{"formula": "orthorhombic La₃ScO₆", "sg": "#36", "xc": "r2SCAN", "remark": "signs depend on the cell's orientation", "electrons' part of the Pockels coefficient (r33) [pm/V]": 1.16, "electrons' part of the Pockels coefficient (r23) [pm/V]": -0.59, "electrons' part of the Pockels coefficient (r51) [pm/V]": -0.64, "electrons' part of the Pockels coefficient (r13) [pm/V]": -0.65, "electrons' part of the Pockels coefficient (r42) [pm/V]": -0.58}
{"formula": "amorphous aluminum phosphorus silicon oxide (Al₀.₅₉P₀.₂₃Si₀.₁₈O₁.₈₂)", "xc": "r²SCAN+rVV10", "remark": "a learned potential made the glass", "density [g/cm³]": 2.734, "Young's modulus [GPa]": 95.466, "mean coordination of the cations": 4.280, "mean bond length [Å]": 1.708, "formation energy [eV/atom]": -2.956}
{"formula": "chalcopyrite Ga₂PAs", "expt.": "Ga2PAs (alloy, F-43m): band gap 2.0 eV (300 K)", "xc": "HSE06", "computed band gap [eV]": 2.06}
{"formula": "MnCr2Se2S2", "sg": "F-43m", "xc": "r2SCAN", "electrons per atom (filled shells, Mn 3d)": 5.3, "band centre from the valence band top (filled shells, Mn 3d) [eV]": -2.87, "electrons per atom (filled shells, Cr 3d)": 4.7, "band centre from the valence band top (filled shells, Cr 3d) [eV]": -2.14, "electrons per atom (filled shells, Se 4p)": 4.7, "band centre from the valence band top (filled shells, Se 4p) [eV]": -2.89}
{"formula": "tetragonal KNaNdTaO₅", "sg": "#129", "xc": "r2SCAN", "rms displacement along one axis at 298 K (K) [Å]": 0.159, "rms displacement along one axis at 298 K (Na) [Å]": 0.093, "rms displacement along one axis at 298 K (Nd) [Å]": 0.074, "rms displacement along one axis at 298 K (Ta) [Å]": 0.068, "rms displacement along one axis at 298 K (O) [Å]": 0.098}
{"formula": "Mg3Zr4", "sg": "I4/mmm", "xc": "r2SCAN", "remark": "metallic, and in good metals electrons carry most of the heat", "bulk over shear modulus": 1.93, "longitudinal sound speed [km/s]": 4.75, "transverse sound speed [km/s]": 2.63, "mean sound speed [km/s]": 2.93, "Debye temperature [K]": 306, "minimum lattice thermal conductivity [W/(m K)]": 0.69}
{"formula": "BiScO3", "sg": "Pnma", "case": "holes", "xc": "r²SCAN+SOC", "highest power factor over relaxation time (300 K) [×10¹⁰ W/(m K² s)]": 23, "highest power factor over relaxation time (600 K) [×10¹⁰ W/(m K² s)]": 39, "highest power factor over relaxation time (900 K) [×10¹⁰ W/(m K² s)]": 44}
{"formula": "tetragonal InBN₂", "sg": "#122", "xc": "PET-MAD-S 1.6+D3(BJ) (machine-learned potential)", "lowest optical phonon at the zone centre (negative if imaginary) [cm⁻¹]": 175.0}
{"formula": "tetragonal MgLa₂Au₃Ga₄", "sg": "#115", "case": "neutral Mg self-interstitial (Mgᵢ), 30-site supercell, all Δμ = 0 relative to the elemental phases", "xc": "PBEsol", "formation energy [eV]": 1.91}
{"formula": "monoclinic Cu₆Zn₃Sn₃S₈Se₄", "sg": "#8", "case": "Zn-site Cd (CdZn) (site 1 of 3), 1 out of 6", "xc": "r2SCAN", "substitution energy [eV]": 0.36}
{"formula": "hexagonal KAu₅", "sg": "#191", "xc": "PBEsol+SOC", "phonon energy below which half of the resistivity at 77 K lies [meV]": 7.4}
{"formula": "double perovskite Ba₂ZnWO₆", "xc": "vdW-DF-cx", "formation energy [eV per atom]": -2.62}